GdScO3 (Pnma) by r2SCAN, at 300 K with vibrations → mean atomic volume at room temperature (r²SCAN, lattice vibrations included) 12.64 A^3/atom; vs experimental value: volume = 12.47 Å³/atom (diffraction)